| Crystal | Space group | Case | Functional | Remark | Result | measured |
|---|---|---|---|---|---|---|
| K4U3TiN8 | C2 | - | r²SCAN shifted to the HSE06 gap | - | n(589 nm, E ⊥ ab) 2.15; refractive index n along [010] at λ = 589 nm 2.65; na(589 nm) 2.80 | - |
| CdHg3Se4 | I-42m, No. 121 | - | r²SCAN+rVV10 | - | theoretical HOMO-LUMO gap 0.000 eV | - |
| Mg4Rh7P6 | Im-3m, No. 229 | - | DFT-r2SCAN | - | bulk modulus K 167 GPa | - |
| Pr2Fe17N3 | R-3m, No. 166 | - | DFT-r2SCAN | - | ΔEf -0.22 eV per atom | - |
| Sc3GaN | Pm-3m | - | DFT-r2SCAN | - | rms vibrational amplitude of scandium along a single axis at T = 298 K 0.074 angstrom; rms vibrational amplitude of gallium along a single axis at T = 298 K 0.079 angstrom; rms vibrational amplitude of nitrogen along a single axis at T = 298 K 0.064 angstrom | - |
| K2Zn2BiAs | P-6m2, No. 187 | - | r²SCAN+rVV10 | - | small-sphere absorption in water over the 400–700 nm range 7.3 μm²/μm³; small-sphere absorption in water over the 700–1350 nm range 2.3 μm²/μm³ | - |
| Ba3CaRhO6 | R-3c, No. 167 | - | DFT-r2SCAN | - | Ba 5p PDOS per atom integrated over occupied states 5.8; centre of gravity of the occupied Ba 5p states with respect to the top of the valence band -11.62 eV; Rh 4d PDOS per atom integrated over occupied states 7.0; centre of gravity of the occupied Rh 4d states with respect to the top of the valence band -3.24 eV; O 2p PDOS per atom integrated over occupied states 5.2; centre of gravity of the occupied O 2p states with respect to the top of the valence band -2.54 eV | - |
| alpha-Cs3Sb2Cl9 | P321 | on the r2SCAN+rVV10 structure | CAM-B3LYP | - | theoretical bandgap 5.48 eV | optical gap 2.96 eV (powder, diffuse reflectance) |
| Cd3Hg3S2Se4 | P3m1, No. 156 | - | PET-OMat-S (machine-learned potential) | - | modulus of rigidity (Hill average) 14.99 GPa; aggregate Young's modulus Y (VRH) 40.51 GPa; elastic constant C11 66.37 GPa; elastic constant C12 38.31 GPa; elastic constant C13 31.17 GPa; elastic constant C33 75.41 GPa | - |
| Rh14IrZn | Amm2 | - | DFT-r2SCAN | - | DOS(EF) 1.22 per eV per atom | - |
| Zr3GeN2 | P6_3/mmc, No. 194 | - | DFT-r2SCAN | - | N 2p PDOS per atom integrated over occupied states 4.1; normalized first moment of the occupied N 2p projected density of states about EF -5.32 eV | - |
| CaPdO3 | P6322 | - | DFT-r2SCAN | - | in-plane electron effective mass m*ab 7.1 m₀; electron mass parallel to the c-axis 1.5 m₀ | - |
| GdV0.125Ti0.875O3 | Pnma | random alloy | r²SCAN+U | - | ΔH_mix -0.7 meV/atom; interaction parameter Ω -0.033 eV per shared site; spin magnetisation per atom 1.18 μB per atom; density ρ 7.12 g/cm^3; relative volume deviation from Vegard's law 0.0 % | - |
| hexagonal GaN | - | O-Li pair (O_N–Li_Ga) | DFT-r2SCAN | - | trap level Et − Ev (+/0) -0.10 eV; trap level Et − Ev (0/-) 0.30 eV | - |
| Ga3Al2N2SbP2 | Cm, No. 8 | - | PET-OMat-S (machine-learned potential) | - | bulk modulus K 90 GPa | - |
| Cr2CoB2 | Cmmm, No. 65 | - | DFT-r2SCAN | - | colour parameter L* 78; CIE 1976 a* coordinate -1; CIELAB yellow-blue coordinate b* 2; CIE 1976 a,b chroma 2 | - |
| CClF3 | Cmc2_1, No. 36 | - | MACE-MPA-0+D3(BJ) (machine-learned potential) | doubtful: it relaxed to a cell whose proportions differ from the given one's by over 8% | volume 16.7 Å^3/atom | - |
| In3BNSb3 | R3m, No. 160 | - | PET-OMat-S (machine-learned potential) | - | bulk modulus K 43 GPa | - |
| Fe3PtB2 | Fmm2, No. 42 | - | HISS | - | magnetization M 1.45 μB per atom | - |
| KCrS2 | R-3m | at 600 K | DFT-r2SCAN | - | lattice thermal conductivity 4.5 W/mK; lattice thermal conductivity without isotope scattering 4.5 W/mK; polycrystalline lattice thermal conductivity (100 nm grain size) 3.8 W/mK; thermal diffusivity due to phonons 2.3 mm²/s; ρc_v 1.98 MJ/(m³ K); heat-capacity-weighted anharmonic linewidth (% of frequency) 2.5 | - |
| Co3IrSb12 | R-3 | - | DFT-r2SCAN | - | energy above the hull (EAH) 6 meV/atom; crystal binding energy relative to isolated atoms 3.44 eV per atom; density ρ 7.99 g/cm^3; spin-orbit-corrected formation energy per atom -0.196 eV per atom | - |
| La2O2Se | P-3m1, No. 164 | Se vacancy | r²SCAN with HSE06 band edges | - | zero-phonon line for hole capture in charge state +1 1.77 eV; Franck-Condon shift dFC for capture of a hole by a center of charge +1 0.54 eV; mean phonon energy of the q → q + 1 hole-capture transition with q = +1 33 meV; lower bound on the electron–phonon coupling strength (Huang–Rhys S) for hole capture at defect charge +1 16.3; crossing-point barrier for nonradiative multiphonon hole capture by the center in charge state +1 0.70 eV; peak emission energy Eem for hole capture at charge +1 (if radiative) 1.23 eV | - |
| KBiIn2Cl6 | R3, No. 146 | - | r²SCAN+rVV10 shifted to the HSE06 gap | - | lowest photon energy with direct absorption coefficient α_dir ≥ 1 μm⁻¹ 3.65 eV; theoretical optical absorption onset relative to Eg 0.17 eV; lowest photon energy with direct absorption coefficient α_dir ≥ 10 μm⁻¹ 4.32 eV; absorption coefficient at 589 nm from direct transitions 0.00 per μm; η_max of an ideal 0.5 μm thick solar cell (direct transitions only) 0.8 % | - |
| ZrPdAs | Pmmn, No. 59 | - | DFT-r2SCAN | - | small-sphere absorption in water over the 400–700 nm range 12 μm²/μm³; small-sphere absorption in water over the 700–1350 nm range 5.1 μm²/μm³ | - |